Calculated properties

According to DFT (r2SCAN), triclinic Cu2ZnSnSe3S in P1, #1 has an energy offset between the first and second valence bands of 0.01 eV. At the DFT (r2SCAN) level, monoclinic Li2Pb3PuS6 in C2/m, #12 shows a me* at 16° from the (100) plane normal of 7.5 m_0, an electron effective mass in a direction tilted 16 degrees from the c axis of 20 m_0 and an electron effective mass along [010] of 22 m_0. According to DFT (r2SCAN), the orthorhombic CaNiGa2(010) surface in Cmcm, #63 (remark: on (010), N next to Ca, H to Ca and Ga) has an Ea(NH3(g) dissociative adsorption, r2SCAN) of 0.09 eV, a r2SCAN activation energy for dissociation of adsorbed NH3 of 0.91 eV, an ETS for NH3 dissociation in r2SCAN of 0.089 eV and an energy of dissociatively adsorbed NH3 with adjacent fragments, using the r²SCAN functional of -1.17 eV. According to DFT (r2SCAN), monoclinic LiSrLuS3 in C2/m, #12 has a first-neighbor distance r(Li–S) of 2.49 Å, a first-neighbor distance r(Lu–S) of 2.67 Å and a first-neighbor distance r(Sr–S) of 2.93 Å. At the DFT (r2SCAN) level, TlGdSe2 in P63/mmc shows a B0 of 42 GPa. According to DFT (PBEsol), trigonal CdZn5S3Se3 in P3m1, #156 (remark: without LO-TO splitting) has a maximum zone-center phonon frequency (no LO-TO splitting) of 333 1/cm. According to DFT (r2SCAN), monoclinic GeNbO4 in Cc, #9 has a computed smallest valence-to-conduction band separation at the same k-point of 2.31 eV. According to DFT (PBEsol), monoclinic SnGeSi6 in Pm, #6 (+0.75% shear strain between [100] and [001]) has a softest optical mode frequency at q = 0 (negative if unstable) of 43.34 1/cm. According to r²SCAN+rVV10 with HSE06 band edges, a hydrogen interstitial defect (H_{i}) in trigonal BiI3 in P-31m, #162 (in the growth that favours it most) has a ΔHf (EF = E_VBM + Eg/2) of 1.52 eV. According to r²SCAN+SOC, the monoclinic Ti2Se(110) surface in C2/m, #12 (9.8 Å film) has a computed Eg of 0.00 eV. At the r²SCAN+rVV10 level, monoclinic RhBi3Te in P21/m, #11 shows an average partial charge on rhodium by Bader partitioning of -0.66 e, an average partial charge on bismuth by Bader partitioning of 0.39 e and an average partial charge on tellurium by Bader partitioning of -0.50 e. According to hybrid DFT (HSE06), monoclinic GeCu2O4 in C2/c, #15 (+2.4% uniaxial strain along [100], other dimensions held) has a computed minimum vertical band gap of 3.675 eV, a maximum local spin moment of 0.764 Bohr magnetons, a strain energy Es of 7.062 meV/atom and a uniaxial stress (tension positive) of 8.506 GPa. As measured, unstrained GeCu2O4 (I41/amd) has an ordered moment of 0.89 μB (for Cu, 2 K, neutron powder diffraction). According to r²SCAN+SOC, InAt in Cmcm has a spin-splitting energy ΔE (VB) of 0.00 meV, a spin-splitting coefficient αVB of 0.00 eV Å, a SOC-induced conduction-band spin splitting of 0.00 meV and a conduction band spin splitting parameter αc of 0.00 eV Å. According to DFT (r2SCAN), tetragonal Y2Cu3AgAl4 in P-4m2, #115 has an average partial charge on yttrium by Bader partitioning of 1.68 e, an average partial charge on copper by Bader partitioning of -2.01 e, an average partial charge on silver by Bader partitioning of -1.61 e and an average partial charge on aluminum by Bader partitioning of 1.07 e. According to DFT (r2SCAN), the rhombohedral MgScS2(11-20) surface in R-3m, #166 (3.6 Å film) has a surface energy γ of 0.94 J/m². According to r²SCAN+U, rhombohedral RbNa2NpCl6 in R3, #146 has a Np-projected spin moment magnitude from a calculation with spin-orbit coupling of 3.58 Bohr magnetons and a net spin moment μS from a spin-orbit calculation of 3.88 μB per formula unit.